When Sc8AuGa2 [#12] is calculated with r²SCAN, the mean Bader effective charge QB of Sc is 1.07 e, the mean Bader effective charge QB of Au is -3.03 e and the mean Bader effective charge QB of Ga is -2.77 e.
We ran vdW-DF2 on ZnCN2 [#122] and found that its volume is 14.1 Å3/atom. In the lab, it shows a volume of 13.16 Å³/atom (293 K, diffraction).
When a VN(100) contact on Ge2Sb2Te5(0001) is calculated with r2SCAN+rVV10 with HSE06 band edges (remark: this method failed a lab check: a barrier's change between two metals on one substrate), the Schottky barrier Φn is -0.17 eV and the Schottky barrier Φp is 0.50 eV.
When Y2Ni4Ga3Si [#115] is calculated with r²SCAN, the occupation n_4p per Ga atom is 2.5, the band center ε_4p − EF of occupied Ga states is -2.92 eV, the occupation n_3p per Si atom is 3.0 and the band center ε_3p − EF of occupied Si states is -3.60 eV.